Calculated properties

Compound & Space group & Case & expt. & Functional & Remark & Volume [Å³/atom] \\
\hline
CaTiWO6 & P-31c & - & - & r2SCAN & - & 13 \\
Dy3Zn3Si2Ge & P-62m & - & - & PBEsol & - & 19 \\
rhombohedral Bi2Te3 & R-3m & - & volume 33.87 Å³/atom (diffraction) & r2SCANh & - & 36 \\
Cu2MnGeS4 & I-42m & - & - & SOGGA11 & - & 19 \\
Mo2CoBe3 & P63/mmc & - & - & r2SCAN & - & 11 \\
Dy5Tl3 & I4/mcm & - & - & r2SCAN & - & 29 \\
MnNiAl2 & Cmmm & - & - & r2SCAN & doubtful & 13 \\
BAsO3Se & P2_1 & - & - & r2SCAN+rVV10 & - & 17 \\
CuInZrSe2S & Cmcm & - & - & r2SCAN & - & 22 \\
BaHg4 & I4/mmm & - & - & r2SCAN & - & 29 \\
ScMnFeGe2 & I-4m2 & - & - & r2SCAN & - & 16 \\
Y5Ti3N8 & R-3m & - & - & r2SCAN & - & 12 \\
AlGaP2O8 & C2 & - & - & PET-OMat-S (machine-learned potential) & - & 15 \\
SrCu2Sn2 & C2/m & -1% uniaxial strain along [001] & - & PET-MAD-S 1.6 (machine-learned potential) & - & 22 \\
Fr2MgZn3F12 & R-3m & - & - & r2SCAN & - & 15 \\
CaPtGa6 & P4/mmm & +0.5% biaxial strain in the (001) plane & - & r2SCAN & - & 19 \\
Mg2Mn2S3Se & R-3m & - & - & r2SCAN & not the ground state & 18 \\
FeB-type YPt & - & - & - & B3LYP & - & 23 \\
Sr4CdHgAs4 & Cm & +1% biaxial strain in the (001) plane & - & HSE06 & - & 29 \\
Zr6In2N & P4/mmm & -0.5% uniaxial strain along [110] & - & PET-OMat-S (machine-learned potential) & - & 20 \\
CsMgAuTe2 & Cmme & - & - & PBEsol & - & 34 \\
Fe2Pd5Pt2 & C2/m & - & - & r2SCAN & - & 15 \\
Cs2RbCr2Br7 & I4/mmm & - & - & r2SCAN+U+rVV10 & - & 32 \\
Ag4CuIn3 & P3m1 & - & - & r2SCAN & - & 19 \\